Computed values

Within HSE12, a two-dimensional structure of LiCN4H2O (space group P-1) (1 layer) is found to have a calculated band gap E_g of 5.91 eV. Within vdW-DF, KAgPtF6 (space group P312) is found to have a calculated band gap E_g of 2.07 eV. Within HSE06, Sr3AlP3 (space group Pnma) is found to have a calculated band gap E_g of 1.39 eV. OsPt4 (space group R-3m) was studied in r2SCAN, where its calculated band gap E_g equals 0.00 eV. Within r2SCAN, CrMnSb2O8 (space group Cmmm) (remark: not the ground state; doubtful) is found to have a calculated band gap E_g of 0.15 eV. Within HSE06, ZnY2Pd3 (space group P4/mmm) (-1% biaxial strain in the (001) plane) is found to have a calculated band gap E_g of 0.00 eV. Within HSE06, TiSn (space group P6/mmm) is found to have a calculated band gap E_g of 0.00 eV. rhombohedral Bi2Se3 (space group R-3m) was studied in HSE06, where its calculated band gap E_g equals 0.82 eV. In the lab, it shows a band gap of 0.2 eV (trigonal layered, optical measurement).